Calculated properties

SnCuYSe₂S (Cmcm, #63) by HSE06 => calculated E_g 2.0 eV
Cu6GaSn (Pmm2) by r2SCAN => bare intraband plasma frequency ħω_p 7.91 eV, lowest principal unscreened plasma frequency 7.50 eV, lowest-energy plasmon 14.81 eV, plasmonic quality factor −ε_1/ε_2 at 633 nm 1.6, α_s (opaque sample) 25 %, VLT (10 nm film) 48 %
HfGeO₄ (C2/c, #15) by HSE06@PBE => calculated widest gap in the density of states around E_F 6.256 eV, calculated E_LUMO − E_HOMO 6.256 eV
Zn₂Cu₂MgO₅ (R3m, #160), lattice fixed to that of MgCd₂Zn₂O₅ by SevenNet-l3i5 (machine-learned potential) => wavenumber of the lowest-lying optical phonon at the Brillouin zone centre (negative if imaginary) 45.53 1/cm
CuAgLiCl₄ (Imma, #74) by r2SCAN => enthalpy of formation -1.1 eV per atom
TiZrCrO₆ (P4₂nm, #102) by r²SCAN + SOC => Cr orbital moment for magnetization along the c axis -0.035 Bohr magnetons, orbital contribution to the Cr magnetic moment with spins oriented along the a axis -0.033 Bohr magnetons
SiCl₃ (R3̄, #148), P = 4 GPa by HSE06+BSE => binding energy of the first direct exciton 1.341 eV, lowest dipole-allowed exciton energy 4.992 eV, RI at 589 nm (incl. excitons) 1.915
Cu2(SO4)3 (C2/c) by r2SCAN => E_above_hull 94 meV/atom, cohesive energy of the solid 4.04 eV per atom, ρ 3.23 g/cm3
Ta4Nb5Rh (P4/mmm) by r2SCAN => spectral width of the hyperbolic regime 0.00 eV, mean interband ε″ (800–2500 nm) 51
ScLa₂Sb₂ (P4/mbm, #127), 121Sb Mössbauer spectroscopy by r²SCAN+rVV10 => δ_IS (Sb, rel. to InSb) 1.33 mm/s, quadrupolar coupling constant at the Sb nucleus 1.95 mm/s, electric field gradient (EFG) V_zz at antimony nuclei -4.44 ×10²¹ V/m², asymmetry parameter of the electric field gradient at Sb 0.51
RuC4O4F6 (P-1) by HSE06 => optical dielectric constant 2.39, index of refraction 1.54, double refraction 0.110, below-bandgap Fresnel reflectance 0.046, electronic polarizability 13.8 Å³ per formula unit
Pb₂P₂S₆ (P2₁/c, #14) by r2SCAN => m_e* (⊥ bc) 0.38 m₀, electron effective mass m_e* along the c direction 1.1 m₀, conduction-band effective mass along b 1.7 m₀
HfC/Si(001) Schottky contact by r2SCAN => interface energy 1.49 J m⁻²
C6H2B2Cl2O4 (P-1), at 6 GPa by HSE06+D3 => calculated E_g 3.9 eV
Tl₂SCl₄IBr (I4mm, #107), lattice fixed to that of Cs₂SCl₄IBr by MACE-MPA-0 (machine-learned potential) (remark: without LO-TO splitting) => highest-frequency Γ mode without LO–TO splitting 260 1/cm
SnCuAu₂ (P4/mmm, #123) by HSE06 => DOS near E_F (about ±0.2 eV) 0.261 states/eV per atom, ⟨v_F⟩ 12.22 10⁵ m/s
Cd₂Zn₂Se₃Te (Pm, #6) by PBEsol => average volume per atom 27 Å³/atom
Ti₈C(111) (Fm3̄m, #225) by r2SCAN => surface energy 2.0 J m⁻²
Ga₄Mn (Im3̄m, #229) by PBEsol+SOC (remark: not the ground state) => DOS near E_F (about ±0.2 eV) 0.446 states/eV per atom, maximum atom-resolved spin moment 0.584 Bohr magnetons, maximum on-site orbital magnetic moment (absolute value) 0.005 Bohr magnetons; vs measured: ordered moment 0.8 μB (cubic PtHg4 type, for Mn, 1.5 K, neutron powder diffraction)
Si₃Ge(110) [P4̄m2] [diamond structure (100)]/NdOCl(001) [P4/nmm] interface by r²SCAN+rVV10 => interfacial work of separation 0.507 J m⁻², shortest nearest-neighbour distance across the interface 3.03 Å, interface dipole potential step ΔV -0.378 eV
Mg₆GeO₈ (Fm3̄m, #225), Ge-site vacancy by HSE06 => transition level ε(3-/4-) measured from the VBM 3.68 eV, transition level ε(3-/4-) measured down from the CBM 2.51 eV
Zn₄PdCa₂Si₃ (P4̄m2, #115) by r2SCAN => mean interband ε″ (800–2500 nm) 21
GdFrTe₄ (P4/nbm, #125) by r²SCAN+rVV10 => magnetic moment 0.0 μB per atom
amorphous La₀.₅₈Si₀.₄₂O₁.₄₇N₀.₁₆ by HSE06 (remark: a learned potential made the glass) => calculated band gap including tail states 4.503 eV
VTa₂Zn₂O₈ (C2/c, #15) by r²SCAN+U => bulk modulus K 151 GPa
Co(0001) bonded to SnO2-terminated BaSnO₃(001) by r²SCAN+rVV10 => interfacial spacing d 1.87 Å
In₃Sc₂AlN₆ (P3m1, #156) by r²SCAN+rVV10 => average volume per atom 11 Å³/atom
AlRu₂Y₂ (C2/c, #15) by r2SCAN => elastic stiffness constant C46 7.0 GPa
FeMg₁₄CaO₁₆ (Pmmm, #47) by r²SCAN+U => enthalpy of formation -2.9 eV per atom
amorphous Ca₅₄Zr₇Si₁₅B₂₄ (at.%) by r2SCAN (remark: a learned potential made the glass) => mass density 2.165 g/cm3, ΔE_f -0.178 eV per atom
Mn3Ta2O8 (I41/a) by r²SCAN+U => elastic stiffness constant C16 12.8 GPa
Cr₂CaBaO₈ (P3̄m1, #164) by r2SCAN (remark: has imaginary modes) => most negative phonon frequency -33 1/cm, highest phonon frequency ω_max 1018 1/cm, maximum ω_LO(Γ) 1006 1/cm